Crystal & Space group & Case & Theory & Result & experiment \\
\hline
NiAs-type lanthanum monoiodide & - & - & PBEsol+D3(BJ) & density of states within about 0.2 eV of the Fermi energy 0.551 states/eV per atom; average v$_{F}$ 3.603 10⁵ m/s & - \\
AgAl & P3m1 & - & DFT-PBE & density of states within about 0.2 eV of the Fermi energy 0.263 states/eV per atom; average v$_{F}$ 8.954 10⁵ m/s & - \\
manganese aluminum boride MAB phase & Cmmm & ε_[100] = -2.4%, uniaxial & DFT-PBE & density of states within about 0.2 eV of the Fermi energy 0.480 states/eV per atom; spin polarisation near the Fermi level 42.04 %; maximum site-projected spin moment 0.439 μ_B; energy relative to the unstrained structure 5.640 meV/atom; σ (uniaxial, tension positive) -8.579 GPa & unstrained Mn2AlB2 (Cmmm): ordered moment = 0.71 μB (for Mn, at 1.6 K, by neutron diffraction) \\
CaF2-type platinum dialuminide & - & - & rSCAN & density of states within about 0.2 eV of the Fermi energy 0.374 states/eV per atom; average v$_{F}$ 10.53 10⁵ m/s & - \\
ordered Sn$_{0.75}$Si$_{0.25}$ & P3m1 & - & RPBE & density of states within about 0.2 eV of the Fermi energy 0.080 states/eV per atom & - \\
NbW$_{2}$ & P$\bar{3}$m1 & - & DFT-PBEsol & density of states within about 0.2 eV of the Fermi energy 0.442 states/eV per atom; average v$_{F}$ 8.033 10⁵ m/s; isotropically averaged Drude plasma energy 7.768 eV; ħω_p,ab 7.801 eV; ħω_p,c 7.701 eV; (ρλ)_avg over directions 7.904 10⁻¹⁶ Ω m² & - \\
NbSiC & P4/nmm & - & DFT (r2SCAN) & density of states within about 0.2 eV of the Fermi energy 0.443 states/eV per atom; isotropically averaged Drude plasma energy 8.347 eV; ħω_p,ab 6.976 eV; ħω_p,c 10.57 eV; (ρλ)_avg over directions 6.151 10⁻¹⁶ Ω m²; ρλ perpendicular to the c-axis 8.558 10⁻¹⁶ Ω m² & - \\
SrLi & Pm$\bar{3}$m & - & PBEsol+D3(BJ) & density of states within about 0.2 eV of the Fermi energy 1.066 states/eV per atom; average v$_{F}$ 4.489 10⁵ m/s; isotropically averaged Drude plasma energy 4.696 eV; (ρλ)_avg over directions 11.76 10⁻¹⁶ Ω m² & - \\
RuNiSi$_{4}$ & P4/mmm & - & DFT-PBE & density of states within about 0.2 eV of the Fermi energy 0.365 states/eV per atom & - \\
rock-salt lanthanum monosulfide & Fm$\bar{3}$m & (001) biaxial strain, ε = +3% & DFT (r2SCAN) & density of states within about 0.2 eV of the Fermi energy 0.603 states/eV per atom; average v$_{F}$ 6.672 10⁵ m/s; isotropically averaged Drude plasma energy 5.540 eV; ħω_p,ab 5.411 eV; ħω_p,c 5.790 eV; (ρλ)_avg over directions 11.96 10⁻¹⁶ Ω m² & - \\
NbRu$_{2}$Al & Fm$\bar{3}$m & - & DFT (r2SCAN) & density of states within about 0.2 eV of the Fermi energy 0.050 states/eV per atom & - \\
Zr$_{4}$CN$_{3}$ & Pm$\bar{3}$m & - & DFT-PBE & density of states within about 0.2 eV of the Fermi energy 0.300 states/eV per atom & - \\